[measured] H8C3SN2 (Pbca, Z = 8, 100 K, diffraction): cell volume V = 1040 Å³
[measured] LiCoO2 (R-3m, hexagonal axes, Z = 3, powder, annealed at 900 C with 0.3 wt% MgCO3, Mg near surface, XRD): cell volume V = 96 Å³
[measured] WB3 (hexagonal, P63/mmc, 16 atoms per cell, 300 K, powder X-ray diffraction): cell volume V = 149 Å³
[measured] Pd2MnGa (L2_1, Fm-3m, 16 atoms per cell): cell volume V = 236 Å³
[measured] MnTe6O13 (R-3, hexagonal axes, 120 atoms per cell, 298 K, diffraction): cell volume V = 1750 Å³
[measured] SrNi2P2H4O10 (C2/m, 38 atoms per cell, 296 K, diffraction): cell volume V = 362 Å³
[measured] C9H10N2S (P-1, 44 atoms per cell, 293 K, diffraction): cell volume V = 433 Å³
[measured] CoSb3 (skutterudite, Im-3, 32 atoms per cell, 298 K): cell volume V = 737 Å³
[measured] LiNdGeO4 (Pbcn, Z = 4, diffraction): cell volume V = 328 Å³
[measured] NiSO4 (Cmcm, 24 atoms per cell, diffraction): cell volume V = 256 Å³
[measured] TmN (NaCl type, Fm-3m, 8 atoms per cell): cell volume V = 111 Å³
[measured] Pr (A1 (fcc), Fm-3m, 4 atoms per cell): cell volume V = 139 Å³